* bismuth telluride Bi$_9$Te [Pmma]: r²SCAN+rVV10 volume per atom 34.6 Å^3/atom
* GaInAl₂N₄ [C2/m], +0.75% strain applied along the [001] axis: DFT (PBEsol) volume per atom 9.7 Å^3/atom
* tantalum zirconium boride TaZrB$_4$ [P6/mmm]: PET-OMAD-S (machine-learned potential) volume per atom 9.5 Å^3/atom
* barium monoferrite (BaFe2S4) [I4/m]: r2SCAN meta-GGA volume per atom 23.0 Å^3/atom
* barium magnesium gold germanide BaMg$_2$AuGe [I4mm]: r2SCAN meta-GGA volume per atom 24.9 Å^3/atom
* In-Ga-Bi compound In$_9$GaBi$_2$ [P4/mmm]: r2SCAN meta-GGA volume per atom 27.0 Å^3/atom
* SnSi$_7$C$_8$ [F$\bar{4}$3m]: r2SCAN meta-GGA volume per atom 11.0 Å^3/atom
* W$_2$VSe$_4$Te$_2$ [P3m1]: r²SCAN+rVV10 volume per atom 22.8 Å^3/atom
* thallium mercury indium chloride Tl$_2$HgIn$_2$Cl$_6$ [P$\bar{1}$]: r²SCAN+rVV10 volume per atom 27.4 Å^3/atom
* β-NiGa: PBE0 volume per atom 12.0 Å^3/atom [measured: volume = 12.02 Å³/atom (diffraction)]
* Cu$_2$CdSnTeSe$_3$ [Cm]: r²SCAN+rVV10 volume per atom 25.5 Å^3/atom
* Ca-Sn compound Ca$_2$Sn$_3$ [Immm]: DFT (PBEsol) volume per atom 28.7 Å^3/atom
* vanadium chromium germanide VCr$_5$Ge$_2$ [P$\bar{4}$m2]: r2SCAN meta-GGA volume per atom 12.0 Å^3/atom
* Fe3SbO6 [P-3]: r²SCAN+U+rVV10 volume per atom 14.1 Å^3/atom
* barium indium oxide Ba$_8$In$_8$O$_{19}$ [Cm]: HSE06 hybrid DFT volume per atom 17.3 Å^3/atom
* copper antimonide Cu$_2$Sb [R3m], no spin: r²SCAN+rVV10 volume per atom 17.6 Å^3/atom [measured: Cu2Sb (P4/nmm): volume = 16.28 Å³/atom (diffraction)]